Reported measurements

Researchers measured CsMnF3 (P63/mmc, Z = 6, single crystal, single-crystal X-ray diffraction) and found that its volume of the unit cell is 503.9 Å³.

When ZrC (face-centred cubic, Fm-3m, Z = 4) is measured, the volume of the unit cell is 103.2 Å³.

Researchers measured Mn3Al2Si3O12 (spessartine (garnet), Ia-3d, Z = 8, 298 K) and found that its volume of the unit cell is 1565 Å³.

When MgH2 (rutile, P42/mnm, 6 atoms per cell, 298 K) is measured, the volume of the unit cell is 61.64 Å³.

When AgC6O4N4H6Cl (P-1, Z = 2, 298 K, diffraction) is measured, the volume of the unit cell is 506.9 Å³.

Researchers measured H5C5Br2N3 (Pbcn, 60 atoms per cell, 293 K, diffraction) and found that its volume of the unit cell is 726.8 Å³.

Researchers measured CdH8C6I2N4 (C2/c, Z = 4, 296 K, diffraction) and found that its volume of the unit cell is 1179 Å³.

When RuS2 (laurite, Pa-3, 12 atoms per cell) is measured, the volume of the unit cell is 176.9 Å³.

When GdAuSn (P63mc, 6 atoms per cell, polycrystal, 295 K, powder X-ray diffraction) is measured, the volume of the unit cell is 139.6 Å³.

Researchers measured LaPt3Si (tetragonal CePt3B-type, P4mm, Z = 1, X-ray diffraction) and found that its volume of the unit cell is 92.08 Å³.

Researchers measured YS (NaCl type, Fm-3m, Z = 4, 298 K) and found that its volume of the unit cell is 165.7 Å³.

When In2O3 (cubic, Ia-3, Z = 16) is measured, the volume of the unit cell is 1033 Å³.

Researchers measured Fe8N (I4/mmm, Z = 2) and found that its volume of the unit cell is 206.5 Å³.

Researchers measured ScBiO3 (Pnma, Z = 16, 300 K, diffraction) and found that its volume of the unit cell is 1099 Å³.

When ZnGeAs2 (I-42d, Z = 4, experimental value quoted from earlier work) is measured, the volume of the unit cell is 358.7 Å³.

When Fe0.25Ni0.25Pt0.5 (alloy, L1_0, P4/mmm, 4 atoms per cell) is measured, the volume of the unit cell is 53.83 Å³.

When SrTe (NaCl type, Fm-3m, Z = 4, 298 K) is measured, the volume of the unit cell is 295.4 Å³.

Researchers measured Li2Te2O5 (Pccn, Z = 8, diffraction) and found that its volume of the unit cell is 1025 Å³.

When C10H10Br6N2O2U (P-1, Z = 1, 293 K, diffraction) is measured, the volume of the unit cell is 506.4 Å³.

When Nd3Co13B2 (P6/mmm, 18 atoms per cell, X-ray diffraction) is measured, the volume of the unit cell is 240.3 Å³.

When TaCo3 (Pm-3m, Z = 1, diffraction) is measured, the volume of the unit cell is 49.43 Å³.

When TiAs (B_i, P63/mmc, 8 atoms per cell) is measured, the volume of the unit cell is 138.3 Å³.

Researchers measured Eu2AgGe3 (Fddd, Z = 16, single crystal, single-crystal X-ray diffraction) and found that its volume of the unit cell is 2321 Å³.

When CaS (face-centred cubic, Fm-3m, 8 atoms per cell) is measured, the volume of the unit cell is 183.8 Å³.